FeGe2 (I4/mcm)
functional: DFT (PBE)
highest magnetic moment on any atom: 1.49 μ_B
J_s: 0.00 T
unsigned degree of spin polarisation at E_F: 0.0 %
energetic preference for ferromagnetism over the lowest-lying alternative ordering: -26 meV per magnetic atom
experiment: ordered moment = 1.2 μB (tetragonal Al2Cu type, for Fe)

Th4Si3Te2 (P-6m2)
functional: r2SCAN meta-GGA
remark: the magnetic order is undecided
highest magnetic moment on any atom: 0.06 μ_B
J_s: 0.03 T
energetic preference for ferromagnetism over the lowest-lying alternative ordering: 3 meV per magnetic atom

monoclinic MnBr₂ (C2/m, No. 12)
functional: r2SCAN+U+rVV10
highest magnetic moment on any atom: 4.55 μ_B
J_s: 0.24 T
energetic preference for ferromagnetism over the lowest-lying alternative ordering: -20 meV per magnetic atom
experiment: MnBr2 (CdI2 type, P-3m1): ordered moment = 5 μB (for Mn)

orthorhombic Mn₂HF₃ (Amm2, No. 38)
functional: r2SCAN+U
highest magnetic moment on any atom: 4.06 μ_B
J_s: 0.00 T
energetic preference for ferromagnetism over the lowest-lying alternative ordering: -29 meV per magnetic atom

tetragonal FeVO₄ (I4₁md, No. 109)
functional: r2SCAN+rVV10
highest magnetic moment on any atom: 3.73 μ_B
J_s: 0.00 T
energetic preference for ferromagnetism over the lowest-lying alternative ordering: -118 meV per magnetic atom
experiment: FeVO4 (P-1): ordered moment = 4.51 μB (for Fe, the largest of three sites, along the ellipse's major axis, at 2 K, by neutron diffraction)

monoclinic MnWMoO₆ (Pc, No. 7)
functional: r2SCAN+U
highest magnetic moment on any atom: 4.13 μ_B
J_s: 0.34 T
energetic preference for ferromagnetism over the lowest-lying alternative ordering: -21 meV per magnetic atom

K2HgNiF6 (Fm-3m)
functional: r2SCAN+U
highest magnetic moment on any atom: 1.73 μ_B
J_s: 0.00 T
energetic preference for ferromagnetism over the lowest-lying alternative ordering: -11 meV per magnetic atom

rhombohedral NaFeF₃ (R3̄, No. 148)
functional: DFT (PBE)
highest magnetic moment on any atom: 3.32 μ_B
J_s: 0.00 T
energetic preference for ferromagnetism over the lowest-lying alternative ordering: -3 meV per magnetic atom
experiment: NaFeF3 (Pnma): ordered moment = 4.25 μB (for Fe, at 2 K, by neutron diffraction, on a powder)

tetragonal Co₅H (I4/m, No. 87)
functional: r2SCAN meta-GGA
highest magnetic moment on any atom: 1.83 μ_B
J_s: 1.86 T
unsigned degree of spin polarisation at E_F: 66 %
energetic preference for ferromagnetism over the lowest-lying alternative ordering: 237 meV per magnetic atom

orthorhombic AgFeS₂ (Pmc2₁, No. 26)
functional: r2SCAN meta-GGA
highest magnetic moment on any atom: 3.39 μ_B
J_s: 0.00 T
energetic preference for ferromagnetism over the lowest-lying alternative ordering: -488.5 meV per magnetic atom

Fe2SiSe4 (Pnma)
functional: r2SCAN+rVV10
highest magnetic moment on any atom: 3.39 μ_B
J_s: 0.00 T
energetic preference for ferromagnetism over the lowest-lying alternative ordering: -92 meV per magnetic atom
experiment: ordered moment = 4.04 μB (olivine-type orthorhombic, for Fe, 80 K, powder neutron diffraction)

tetragonal CoCr₄O₁₀ (P4₂/mnm, No. 136)
functional: r2SCAN+U
highest magnetic moment on any atom: 1.85 μ_B
J_s: 0.59 T
unsigned degree of spin polarisation at E_F: 100 %
energetic preference for ferromagnetism over the lowest-lying alternative ordering: 81 meV per magnetic atom

rhombohedral Co₃SbO₆ (R3, No. 146)
functional: r2SCAN+U
highest magnetic moment on any atom: 2.58 μ_B
J_s: 0.00 T

VO₂(M1) (P2₁/c, No. 14)
functional: r2SCAN+U
highest magnetic moment on any atom: 0.82 μ_B
J_s: 0.39 T
energetic preference for ferromagnetism over the lowest-lying alternative ordering: 17 meV per magnetic atom

rhombohedral Eu₂NBr (R3̄m, No. 166)
functional: r2SCAN meta-GGA
remark: the magnetic order is undecided
highest magnetic moment on any atom: 6.67 μ_B
J_s: 1.82 T
unsigned degree of spin polarisation at E_F: 100 %
energetic preference for ferromagnetism over the lowest-lying alternative ordering: 1 meV per magnetic atom

LaMn2B6 (Immm)
functional: r2SCAN meta-GGA
highest magnetic moment on any atom: 2.22 μ_B
J_s: 0.00 T
unsigned degree of spin polarisation at E_F: 0.0 %
energetic preference for ferromagnetism over the lowest-lying alternative ordering: -130 meV per magnetic atom

tetragonal Cs₂RuCl₄F₂ (I4/mmm, No. 139)
functional: r2SCAN+rVV10
remark: the magnetic order is undecided
highest magnetic moment on any atom: 1.14 μ_B
J_s: 0.00 T
energetic preference for ferromagnetism over the lowest-lying alternative ordering: -1 meV per magnetic atom

orthorhombic CaCrAs (Pnma, No. 62)
functional: r2SCAN meta-GGA
highest magnetic moment on any atom: 3.69 μ_B
J_s: 0.00 T
unsigned degree of spin polarisation at E_F: 0.0 %
energetic preference for ferromagnetism over the lowest-lying alternative ordering: -265 meV per magnetic atom

A15 Cr₃Ge
functional: r2SCAN meta-GGA
highest magnetic moment on any atom: 2.05 μ_B
J_s: 0.00 T
unsigned degree of spin polarisation at E_F: 0.0 %
energetic preference for ferromagnetism over the lowest-lying alternative ordering: -74 meV per magnetic atom

triclinic CuIn₂TiO₆ (P1, No. 1)
functional: r2SCAN+U
remark: the magnetic order is undecided
highest magnetic moment on any atom: 0.68 μ_B
J_s: 0.10 T
energetic preference for ferromagnetism over the lowest-lying alternative ordering: 0.0 meV per magnetic atom

hexagonal TiPdP (P6̄2m, No. 189)
functional: r2SCAN meta-GGA
highest magnetic moment on any atom: 0.47 μ_B
J_s: 0.17 T
unsigned degree of spin polarisation at E_F: 32 %
energetic preference for ferromagnetism over the lowest-lying alternative ordering: 1.5 meV per magnetic atom

rhombohedral CaU₂N₄ (R3̄m, No. 166)
functional: r2SCAN meta-GGA
remark: the magnetic order is undecided
highest magnetic moment on any atom: 0.90 μ_B
J_s: 0.24 T
unsigned degree of spin polarisation at E_F: 100 %
energetic preference for ferromagnetism over the lowest-lying alternative ordering: 2.3 meV per magnetic atom

Cr4FeBe7 (P-3m1)
functional: r2SCAN meta-GGA
highest magnetic moment on any atom: 2.69 μ_B
J_s: 0.28 T
unsigned degree of spin polarisation at E_F: 11 %
energetic preference for ferromagnetism over the lowest-lying alternative ordering: -184 meV per magnetic atom

Lu2Te (R-3m)
functional: r2SCAN+rVV10
highest magnetic moment on any atom: 0.07 μ_B
J_s: 0.05 T
unsigned degree of spin polarisation at E_F: 6 %